First-principles data

crystal  symmetry  system  functional  atomic volume [Å^3/atom]  experiment
orthorhombic Bi2CsLiSe4  Cmcm  -  r²SCAN+rVV10  29.2  -
Sr2NiBr6  P21/c  -  r²SCAN+U+rVV10  28.4  -
Ti4CN3  Pm-3m  -  r²SCAN  9.6  -
Cs2SiB4O9  C2  -  r²SCAN  14.2  -
tetragonal Au3Pd  I4/mmm  -  r²SCAN  16.8  -
tetragonal Ga6MgZr  P4/mmm  -  r²SCAN+D3(BJ)  16.8  -
orthorhombic Ag5LaSe4  Immm  -  r²SCAN  24.4  -
rhombohedral AuCoO2  R-3m  -  r²SCAN+U  11.0  -
hexagonal Al3B12HV3  P-62m  without spin polarization  r²SCAN  7.9  -
monoclinic silicon disulfide (SiS2)  P21/c  -  r²SCAN+rVV10  23.4  SiS2 (I-42d): volume = 21.34 Å³/atom (diffraction)
SrLa2Si6ON10  P4bm  -  r²SCAN  12.6  -
Ta2FeCo9  P4/mmm  -  r²SCAN  11.7  -
cubic germanium tetrafluoride (GeF4)  I-43m  -  optB86b-vdW  16.2  volume = 16.50 Å³/atom (diffraction)
monoclinic La3Ru3Zn  P21/m  -  r²SCAN  22.4  -
monoclinic Pb6S5Se  C2/m  -  HSE06  27.0  -
C10H8N2O4S  P-1  -  r²SCAN+rVV10  9.8  -
L21 Ag2InLa  -  -  r²SCAN  23.3  volume = 22.90 Å³/atom (diffraction)
tetragonal GaInLi2Se4  I-4  -  r²SCAN+rVV10  24.4  -
monoclinic AgBr6SbTl2  P21/c  -  r²SCAN+rVV10  31.3  -
monoclinic C4Ta5Ti3  Cm  -  r²SCAN  13.5  -
tetragonal Ba3Ca12Mg  P4/mmm  -  r²SCAN  45.3  -
monoclinic Ag5Sn2  C2/c  -  r²SCAN  19.4  -
Al2CO  P-4m2  -  GGA-PBEsol  11.1  -
orthorhombic B4BiPSb2  Pmm2  -  r²SCAN  16.9  -
hexagonal CuGeHf  P63/mmc  -  r²SCAN+rVV10  15.7  -
tetragonal Al2CoFe2IrTi2  P-4m2  -  r²SCAN  12.6  -
ScZrNS  R3m  -  r²SCAN  14.7  -
monoclinic PuS6Tl3U2  C2/m  -  r²SCAN+rVV10  26.9  -
orthorhombic Na2S2Se2SiZn  Fmm2  ε_biax = +1.2% in the (010) plane  LDA  23.5  -
tetragonal Pd2RhY3  P4/mmm  -  r²SCAN  20.9  -
MnIn5Br8  R3m  -  r²SCAN+U+rVV10  34.9  -
Y2S2Te  I4/mmm  -  PET-OMAD-S (machine-learned potential)  26.0  -